{"formula": "C12H10N2S2", "sg": "P21", "xc": "r²SCAN+rVV10", "E_hull [meV atom⁻¹]": 268, "cohesive energy of the solid [eV/atom]": 4.98, "ρ_calc [g/cc]": 1.46}
{"formula": "Ag5BiF8", "sg": "I-4m2", "xc": "r2SCAN", "cell volume per atom [Å3/atom]": 14.8}
{"formula": "AuO2Sb", "sg": "Ama2, #40", "xc": "r²SCAN+rVV10", "ΔHf [eV/atom]": -0.76}
{"formula": "AgCrSe2", "sg": "P-3m1", "xc": "r²SCAN + spin-orbit coupling", "magnetocrystalline anisotropy K [MJ/m³]": -0.055, "magneto-crystalline anisotropy energy E_MCA [meV per magnetic atom]": -0.027, "net spin magnetization [T]": 0.44, "expt.": "AgCrSe2 (hexagonal delafossite-type, polar R3m): saturation moment per atom 0.7 μB (single crystal, in a saturating field, pulsed-field magnetization)"}
{"formula": "I6Na2Tc", "sg": "R-3, #148", "case": "sheet, 3-layer slab", "xc": "vdW-DF3-opt1", "cleavage energy [J/m²]": 0.25}
{"formula": "Ag3AuPd2", "sg": "P-3m1, #164", "xc": "r2SCAN", "imaginary dielectric function ε2 (interband only) at 3 eV": 7.8, "imaginary dielectric function ε2 (interband only) at 5 eV": 4.3}
{"formula": "GeO5SnSr", "sg": "C2/c, #15", "xc": "r2SCAN", "pressure coefficient of the band gap dE_g/dP [meV/GPa]": 70.3, "calculated dE_g/d ln V [eV]": -7.89, "calculated rate of change of the minimum vertical gap with the natural logarithm of volume [eV]": -7.78, "bulk modulus [GPa]": 112}
{"formula": "Ba2InSn3", "sg": "Cm, #8", "xc": "r2SCAN", "perceptual lightness L*": 73, "a* coordinate in CIELAB color space": -1, "CIE 1976 b* coordinate": -3, "C*ab": 3}
{"formula": "Rb2NaYbBr6", "sg": "Fm-3m", "xc": "r²SCAN+rVV10", "splitting between the top valence band and the next same-spin band [eV]": 0.00}
{"formula": "I6O18PaRb2", "sg": "R-3, #148", "xc": "HSE06", "maximum absolute local magnetic moment on Pa (atomic-sphere integration) [Bohr magnetons]": 0.81}
{"formula": "LiO8U3", "sg": "Amm2, #38", "case": "at a temperature of 600 K", "xc": "r²SCAN+U", "100 × F_cubic/F_harmonic at classical thermal displacements": 19, "percent 4-phonon contribution to τ⁻¹ of heat-carrying phonons": 14, "percentage contribution of tunneling to thermal conductivity": 20}
{"formula": "C10H28Co2N2O18", "sg": "P-1, #2", "xc": "r²SCAN+U+rVV10", "stiffness coefficient c44 [GPa]": 20.9, "stiffness coefficient c55 [GPa]": 16.5, "stiffness coefficient c66 [GPa]": 14.3, "stiffness coefficient c14 [GPa]": 0.8, "stiffness coefficient c15 [GPa]": 7.9, "stiffness coefficient c16 [GPa]": -7.7}
{"formula": "Cu(111)/NbC(110)", "xc": "r²SCAN+rVV10", "reversible work per unit area to separate the interface into two free surfaces [J/m²]": 3.46, "work of adhesion (lesser of the work of separation and twice the metal surface energy) [J/m²]": 3.46, "equilibrium wetting angle θeq [degrees]": 30, "equilibrium interfacial distance d0 [Å]": 1.99}
{"formula": "Ca2CuPd2", "sg": "Fdd2, #43", "xc": "r2SCAN", "mean Bader charge on calcium atoms [e]": 1.35, "mean Bader charge on palladium atoms [e]": -1.13, "mean Bader charge on copper atoms [e]": -0.43}
{"formula": "O2RbSm", "sg": "R-3m, #166", "xc": "vdW-DF2", "magnetic moment [Bohr magnetons per atom]": 1.25}
{"formula": "F8Hg3K2", "sg": "C2/m, #12", "xc": "r2SCAN", "effective mass of electrons [m_e]": 0.71}